{"formula": "LaCu2GaAl", "sg": "I-4m2", "xc": "r2SCAN", "EFG tensor eigenvalue V_zz for Al [×10²¹ V/m²]": -1.88, "quadrupole asymmetry parameter for aluminum": 0.00, "Al quadrupolar coupling magnitude [MHz]": 6.66, "highest zero-field quadrupole resonance frequency of the Al nuclei [MHz]": 2.00}
{"formula": "3R-WS2", "sg": "R3m", "xc": "r2SCAN+rVV10", "electron density-of-states effective mass [m_0]": 2.0, "effective density of states for electrons at T = 300 K [per cm³]": 7e+19, "gap to the next-higher conduction band [eV]": 0.88, "effective mass of holes [m_0]": 0.67, "m_h* (DOS) [m_0]": 0.66, "N_v at 300 K [per cm³]": 1.4e+19, "experiment": "WS2 (single-layer 2H, P63/mmc): hole mass = 0.45 m_e (monolayer, doped, 85 K, ARPES)"}
{"formula": "HfSnPt2S8", "sg": "P2/m", "xc": "r2SCAN+rVV10", "average distance from the S site to its 3 nearest neighbors [Å]": 2.478}
{"formula": "YbCuAl2", "sg": "R-3m", "xc": "r2SCAN", "Yb root mean square displacement (1D RMSD) at 298 K [Å]": 0.083, "Cu root mean square displacement (1D RMSD) at 298 K [Å]": 0.103, "Al root mean square displacement (1D RMSD) at 298 K [Å]": 0.084}
{"formula": "BaIn on amorphous SiO2", "xc": "r2SCAN", "remark": "a learned potential made the glass", "metal gate effective work function [eV]": 2.87, "workfunction of the detached gate metal [eV]": 2.25, "work of adhesion W_ad for rigid separation [J/m^2]": 2.12}
{"formula": "SrAg2GeSe2S2", "sg": "C2", "xc": "r2SCAN", "wavenumber of the most intense infrared band [cm⁻¹]": 380, "integrated IR intensity (strongest peak) [km/mol]": 289, "total IR intensity [km/mol]": 1655, "maximum polar-mode LO frequency ω_LO [cm⁻¹]": 398}
{"formula": "monoclinic bismuth scandium oxide", "xc": "r2SCAN", "remark": "without LO-TO splitting", "highest optical phonon frequency at Γ [cm⁻¹]": 662}
{"formula": "MgBi2O6", "sg": "P4_2/mnm", "xc": "r2SCANh", "theoretical VBM–CBM gap [eV]": 0.81, "experiment": "optical gap = 1.8 eV (at an unstated temperature, on a degenerate n-type polycrystal)"}
{"formula": "Na2PtPaO6", "sg": "R-3", "xc": "r2SCAN", "heat of formation [eV/atom]": -2.10}
{"formula": "Sr2DyNbO6", "sg": "P21/c", "case": "N on O's site, site 4e at 0.35 0.23 0.05, in the growth that favours it most", "xc": "r2SCAN with HSE06 band edges", "formation energy with the Fermi level at midgap [eV]": 1.81}
{"formula": "Ba3In2MoO9", "sg": "Immm", "xc": "r2SCAN", "shear modulus [GPa]": 75.7, "Young's modulus [GPa]": 192, "Poisson's ratio σ": 0.27, "crystal density [g/cc]": 6.76, "bulk modulus [GPa]": 140, "A_U": 0.00}
{"formula": "CsNb3O8", "sg": "P2_1/m", "xc": "HSE06", "theoretical VBM–CBM gap [eV]": 3.96}
{"formula": "Y0.6Zr0.4O1.7 deposited on InGaP2", "xc": "r2SCAN with hybrid band edges", "remark": "a learned potential made the glass; this method failed its lab check", "electron barrier height [eV]": 1.695, "hole barrier height [eV]": 2.395}
{"formula": "Ca2AuSn2", "sg": "C2/m", "xc": "r2SCAN", "Ca 3d contribution to N(E_F) in states per eV per Ca atom": 0.23, "Au 5d contribution to N(E_F) in states per eV per Au atom": 0.076, "Sn 5s contribution to N(E_F) in states per eV per Sn atom": 0.018, "Sn 5p contribution to N(E_F) in states per eV per Sn atom": 0.37}
{"formula": "η-trimanganese dinitride", "sg": "I4/mmm", "case": "biaxially strained by -1.5% in the (001) plane", "xc": "PBEsol+DMFT", "maximum long-time d-shell magnetic moment in the paramagnetic phase [μ_B]": 4.057, "highest instantaneous on-site magnetic moment of the d electrons [μ_B]": 4.177}
{"formula": "4H-SiC", "sg": "P63mc", "case": "P on Si's site next to Sc on Si's site", "xc": "HSE06", "remark": "shallow levels aren't counted", "highest thermodynamically stable charge state [e]": 1, "minimum stable charge [e]": 0}
{"formula": "InGeS3", "sg": "P-31m", "case": "missing In atom", "xc": "r2SCAN+rVV10 with HSE06 band edges", "remark": "further charges may be stable", "number of unpaired electrons in the +1 charge state": 0.00, "number of unpaired electrons in the 0 charge state": 1, "number of unpaired electrons in the -2 charge state": 1, "number of unpaired electrons in the -3 charge state": 0.00}
{"formula": "BaYSe2", "sg": "R3m", "xc": "r2SCAN+rVV10", "theoretical VBM–CBM gap [eV]": 0.00}
{"formula": "Co0.75Mg0.25CrO4", "sg": "Cmcm", "case": "configurationally random alloy", "xc": "r2SCAN+U", "mixing energy [meV/atom]": 0.1, "alloy interaction parameter [eV per shared site]": 0.002, "net spin magnetic moment per atom [μB per atom]": 0.00, "crystal density [g/cc]": 3.86, "relative volume of mixing ΔV_mix/V_Vegard [%]": -0.1}
{"formula": "Fr2NiBr5", "sg": "I4mm", "xc": "r2SCAN+U+rVV10", "ab-plane hole mass [m_0]": 1.5, "c-axis hole effective mass [m_0]": 6.7}
{"formula": "SrCu2GeP", "sg": "I4mm", "xc": "r2SCAN", "EFG tensor eigenvalue V_zz for P [×10²¹ V/m²]": 5.17, "quadrupole asymmetry parameter for phosphorus": 0.00}
{"formula": "InPS3Se", "sg": "P1", "case": "uniaxial strain ∥ [001]: +3%, transverse dimensions constant", "xc": "PBEsol", "lowest zone-center optical phonon frequency (negative if imaginary) [cm⁻¹]": 60.69, "direction-averaged optical dielectric constant": 6.266, "directionally averaged long-wavelength refractive index": 2.503}
{"formula": "TiO2-II", "sg": "Pbcn", "case": "at 300 K", "xc": "r2SCAN", "wavenumber below which modes carry 50% of the heat in a polycrystal with 100 nm grains [cm⁻¹]": 133, "wavenumber below which modes carry 90% of the heat in a polycrystal with 100 nm grains [cm⁻¹]": 348}
{"formula": "AlS", "sg": "Pnnm", "xc": "PBEsol", "cell volume per atom [Å^3/atom]": 22.6}